Computed values

Ba2 Ga1 Ge3 Pd4 (space group P4̄m2) / r2SCAN / ΔE_hull: 53 meV/atom / cohesive energy (E_coh): 4.18 eV atom⁻¹ / DOS(EF): 0.66 per eV per atom / bare Sommerfeld coefficient: 15.5 mJ/(mol K²) / theoretical density: 7.78 g cm⁻³
Au2 F1 (space group P4/nmm) / r2SCAN / ΔE_hull: 69 meV/atom / cohesive energy (E_coh): 3.02 eV atom⁻¹ / DOS(EF): 0.12 per eV per atom / bare Sommerfeld coefficient: 0.84 mJ/(mol K²) / theoretical density: 14.42 g cm⁻³ / energy of formation including the spin-orbit interaction: -0.440 eV atom⁻¹
Ag1 Ba2 Hf1 S5 (space group Cmc2₁) / r2SCAN+rVV10 / ΔE_hull: 98 meV/atom / cohesive energy (E_coh): 4.99 eV atom⁻¹ / DOS(EF): 0.29 per eV per atom / bare Sommerfeld coefficient: 6.21 mJ/(mol K²) / theoretical density: 5.35 g cm⁻³ / energy of formation including the spin-orbit interaction: -1.690 eV atom⁻¹
Co2 Ga3 Hf1 (space group P6/mmm) / r2SCAN / ΔE_hull: 99 meV/atom / cohesive energy (E_coh): 4.34 eV atom⁻¹ / DOS(EF): 0.33 per eV per atom / bare Sommerfeld coefficient: 4.74 mJ/(mol K²) / theoretical density: 9.93 g cm⁻³ / energy of formation including the spin-orbit interaction: -0.283 eV atom⁻¹
Al1 Fe1 Ir1 Ru1 (space group F4̄3m) / r2SCAN / ΔE_hull: 8 meV/atom / cohesive energy (E_coh): 5.97 eV atom⁻¹ / DOS(EF): 0.42 per eV per atom / bare Sommerfeld coefficient: 3.92 mJ/(mol K²) / theoretical density: 11.73 g cm⁻³ / energy of formation including the spin-orbit interaction: -0.548 eV atom⁻¹
Sc4Mg3Rh (space group P4/mmm) / r2SCAN / ΔE_hull: 16 meV/atom / cohesive energy (E_coh): 3.62 eV atom⁻¹ / DOS(EF): 0.79 per eV per atom / bare Sommerfeld coefficient: 14.80 mJ/(mol K²) / theoretical density: 3.42 g cm⁻³
Cu1 Fe1 La1 O6 (space group P1) / r2SCAN+U / heat capacity Cv at 50 K: 36.9 J/(mol K) / heat capacity Cv at 100 K: 85.5 J/(mol K) / heat capacity Cv at 200 K: 145.8 J/(mol K) / heat capacity Cv at 298 K: 176.4 J/(mol K) / heat capacity Cv at 600 K: 208.8 J/(mol K) / heat capacity Cv at 1000 K: 217.8 J/(mol K)
Ag1 Bi1 Cu1 O4 (space group Imma) / r2SCAN+U / ΔE_hull: 61 meV/atom / DOS(EF): 0.07 per eV per atom / bare Sommerfeld coefficient: 1.19 mJ/(mol K²) / theoretical density: 7.72 g cm⁻³ / energy of formation including the spin-orbit interaction: -0.685 eV atom⁻¹
a-As-Se-Si (33 at.% Se and 29 at.% Si, balance As) / r2SCAN+rVV10 (remark: a learned potential made the glass) / vibrational entropy S_vib at 300 K: 4.01 k_B per atom / E_ZPE: 38.3 meV/atom
Ti3Au5 (space group P4/mmm), +0.75% shear strain between [001] and [100] / PBEsol+DMFT / Sommerfeld constant: 26.304 mJ/(mol K²)
Nb2 Ru1 (space group I4/mmm) / PBEsol+DMFT / Sommerfeld constant: 8.142 mJ/(mol K²)
Ge2 Pt1 Y2 (space group C2/m) / r2SCAN / ΔE_hull: 20 meV/atom / cohesive energy (E_coh): 5.45 eV atom⁻¹ / DOS(EF): 0.53 per eV per atom / bare Sommerfeld coefficient: 6.30 mJ/(mol K²) / theoretical density: 8.24 g cm⁻³ / energy of formation including the spin-orbit interaction: -1.108 eV atom⁻¹
Lu1 Os2 (space group P6₃/mmc) / r2SCAN / ΔE_hull: 0.0 meV/atom / cohesive energy (E_coh): 7.26 eV atom⁻¹ / DOS(EF): 0.96 per eV per atom / bare Sommerfeld coefficient: 6.78 mJ/(mol K²) / theoretical density: 17.79 g cm⁻³ / energy of formation including the spin-orbit interaction: -0.446 eV atom⁻¹; vs measured: Sommerfeld coefficient = 14.49 mJ/(mol K²) (from the heat capacity, on a polycrystal)
Mo5 Ta6 V1 (space group Immm) / r2SCAN / ΔE_hull: 14 meV/atom / cohesive energy (E_coh): 6.89 eV atom⁻¹ / DOS(EF): 0.63 per eV per atom / bare Sommerfeld coefficient: 17.6 mJ/(mol K²) / theoretical density: 13.49 g cm⁻³ / energy of formation including the spin-orbit interaction: -0.183 eV atom⁻¹
Pd6 Sc1 Si4 (space group P6̄m2) / r2SCAN / ΔE_hull: 1 meV/atom / cohesive energy (E_coh): 5.06 eV atom⁻¹ / DOS(EF): 0.36 per eV per atom / bare Sommerfeld coefficient: 9.2 mJ/(mol K²) / theoretical density: 8.04 g cm⁻³
Ti2Nb4C3S3 (space group C2/c) / r2SCAN / ΔE_hull: 0.0 meV/atom / cohesive energy (E_coh): 6.70 eV atom⁻¹ / DOS(EF): 0.30 per eV per atom / bare Sommerfeld coefficient: 8.6 mJ/(mol K²) / theoretical density: 6.20 g cm⁻³